[r2SCAN + SOC] Tl2HgCl2 (Cmcm): r2SCAN gap with the coupling = 1.08 eV
[r2SCAN + SOC] K4Hf5O12 (#164): r2SCAN gap with the coupling = 3.80 eV
[r2SCAN + SOC] BaBi2SnS6 (R3): r2SCAN gap with the coupling = 0.81 eV
[r2SCAN + SOC] tetragonal double perovskite Sr2GaSbO6: r2SCAN gap with the coupling = 2.25 eV [observed: band gap 3.83 eV (B-site ordered tetragonal double perovskite, powder, 300 K, diffuse reflectance)]
[r2SCAN + SOC] defect chalcopyrite CdAl2Te4: r2SCAN gap with the coupling = 1.99 eV